Computed values

Formula; Space group; Case; Theory; Remark; Result; lab value
MgAuAl4Ge2; R-3m; -; r²SCAN; -; "energy above the convex hull 0.0 meV atom⁻¹; atomisation energy per atom 3.67 eV/atom; N(EF) 0.14 per eV per atom; γ_bare 2.64 mJ/(mol K²); mass per unit volume 5.14 g/cm^3; DFT+SOC formation energy -0.284 eV/atom"; -
A15 V3Au; Pm-3n; -; PBEsol+DMFT; -; Sommerfeld coefficient γ 38.348 mJ/(mol K²); -
yttrium dialuminide (YAl2); P63/mmc; -; r²SCAN; -; "energy above the convex hull 8 meV atom⁻¹; atomisation energy per atom 4.34 eV/atom; N(EF) 0.49 per eV per atom; γ_bare 3.45 mJ/(mol K²); mass per unit volume 3.92 g/cm^3"; YAl2 (Fd-3m): Sommerfeld coefficient 5.46 mJ/(mol K²) (from the low-temperature heat capacity, on a polycrystal), density 3.933 g/cm³ (X-ray density)
V-Fe-Co-In compound VFeCoIn; F-43m; -; PBEsol+DMFT; not the ground state; Sommerfeld coefficient γ 35.828 mJ/(mol K²); -
CuAl2-type dimanganese boride; -; j: 0.91, double counting: fixed, bands: pbesol, kelvin: 600; PBEsol+DMFT at 600 K with J = 0.91 eV and a fixed double counting, paramagnetic; -; "band gap of the paramagnetic state from DMFT 0.0 eV; ratio of the DMFT effective mass to the band mass 2.60; coefficient of the T-linear electronic heat capacity per formula unit in DMFT 15.1 mJ/(mol K²); max. long-lived local moment mz (DMFT, PM phase) 1.10 μB; highest DMFT-calculated instantaneous local moment along the quantization axis 2.35 μB"; Mn2B (phase not stated): band gap 0 eV (a metal, no gap), Sommerfeld coefficient 13.761 mJ/(mol K²)
La2AlGe3 (lanthanum aluminum germanide); Imm2; -; r²SCAN; -; "energy above the convex hull 23 meV atom⁻¹; atomisation energy per atom 4.61 eV/atom; N(EF) 0.40 per eV per atom; γ_bare 5.64 mJ/(mol K²); mass per unit volume 6.04 g/cm^3"; -
Fe2MnGe (iron manganese germanide); F-43m; -; r²SCAN; -; "energy above the convex hull 78 meV atom⁻¹; atomisation energy per atom 4.15 eV/atom; N(EF) 0.57 per eV per atom; γ_bare 5.36 mJ/(mol K²); mass per unit volume 7.87 g/cm^3"; -
Hf3Ti3CoSeS; P-6; -; PBEsol+DMFT; -; Sommerfeld coefficient γ 13.959 mJ/(mol K²); -
Tl2BaO2 (thallium barium oxide); R-3m; -; r2SCAN+rVV10, harmonic; -; "ω_upper/ω_lower of the lowest phonon gap (r2SCAN, 1 if none) 1.22; zero-point energy (r2SCAN) 26.2 meV atom⁻¹; entropy of lattice vibrations at 298 K at the r2SCAN level 210.5 J/(mol K)"; -
a-As47Ge22Se31; -; -; r2SCAN+rVV10; a learned potential made the glass; "vibrational entropy at 300 K 4.63 k_B per atom; ZPE 28.3 meV atom⁻¹"; -
TaVP (tantalum vanadium phosphide); P-62m; -; r²SCAN; -; "energy above the convex hull 22 meV atom⁻¹; atomisation energy per atom 6.23 eV/atom; N(EF) 0.42 per eV per atom; γ_bare 2.97 mJ/(mol K²); mass per unit volume 10.59 g/cm^3; DFT+SOC formation energy -0.889 eV/atom"; -
D022 NbPd3; -; -; PBEsol+DMFT; -; Sommerfeld coefficient γ 5.456 mJ/(mol K²); -
nickel cobalt pyrophosphate (NiCoP2O7); C2; -; r2SCAN+U; -; "lattice vibrational entropy at 50 K 13 J/(mol K); lattice vibrational entropy at 100 K 46 J/(mol K); lattice vibrational entropy at 200 K 121 J/(mol K); lattice vibrational entropy at 298 K 185 J/(mol K); lattice vibrational entropy at 600 K 332 J/(mol K); lattice vibrational entropy at 1000 K 460 J/(mol K)"; -
Co7Si (cobalt silicide); Fm-3m; -; r²SCAN; -; "energy above the convex hull 53 meV atom⁻¹; atomisation energy per atom 4.79 eV/atom; N(EF) 0.54 per eV per atom; γ_bare 10.24 mJ/(mol K²); mass per unit volume 8.46 g/cm^3"; -
Ba8W3Re2O24 (barium tungsten rhenium oxide); R-3m; -; r²SCAN; -; "energy above the convex hull 48 meV atom⁻¹; atomisation energy per atom 6.03 eV/atom; N(EF) 0.29 per eV per atom; γ_bare 25.5 mJ/(mol K²); mass per unit volume 7.34 g/cm^3; DFT+SOC formation energy -2.685 eV/atom"; -
V-Rh-Pt compound V4Rh4Pt5; I4/m; -; r²SCAN; -; "energy above the convex hull 70 meV atom⁻¹; atomisation energy per atom 5.77 eV/atom; N(EF) 0.73 per eV per atom; γ_bare 22.2 mJ/(mol K²); mass per unit volume 14.34 g/cm^3; DFT+SOC formation energy -0.466 eV/atom"; -